First-principles data

r2SCAN+rVV10, averaged at 300 K predicts that Bi2CaMg2 [P-3m1, no. 164] has a mean hole mass of 0.28 mₑ. Experiment gives it a hole mass of 0.46 m_e (single crystal, density-of-states mass from room-temperature Seebeck and Hall data).
PBE gives CuAu-ordered AlGaN2 a volume of 11.2 Å³ per atom.
r2SCAN predicts that CsEu2Nb3O10 [P4/mmm, no. 123] has a density of 6.09 g/cm³, an energy above competing phases of -17 meV/atom, a cohesive energy of 6.36 eV/atom and a states at Fermi level of 0.51 per eV per atom.
r2SCAN gives Al5La4Ru3 [Amm2, no. 38] a formation energy of -0.52 eV per atom.
r2SCAN gives AgCsPb3 [I4mm, no. 107] a formation energy of -0.16 eV per atom.
r2SCAN predicts that Cd_In in hcp indium (Cd doping level: 2.78%) has a lattice constant a of 3.329 Å, a lattice constant c of 5.500 Å, a mean distance from the doped site to its 12 nearest neighbours of 3.318 Å and a change in volume per atom of -0.773 %.
PBE gives Ni3Sc2Si6 [Cmmm, no. 65] a volume of 14.5 Å³ per atom.
r2SCAN gives bismuth scandate [R3c, no. 161] an energy above competing phases of 27 meV/atom.
HSE06+D3 predicts that ClITe2 [C2/m, no. 12] has a calculated least direct gap of 1.44 eV and a density of 5.34 g/cm³.
PBEsol gives layered LiRhO2 [R-3m] (-2% biaxial strain in the (0001) plane) a shear modulus (Hill average) of 52.38 GPa, a Young's modulus (Hill average) of 140.0 GPa, an elastic constant C11 of 263.8 GPa, an elastic constant C12 of 136.2 GPa and an elastic constant C13 of 88.04 GPa.
HSE06 gives F9Hg6PTe4 [P1, no. 1] a calculated least direct gap of 3.41 eV.
r2SCAN gives LiMgPO4 [I-4] a calculated least direct gap of 6.16 eV.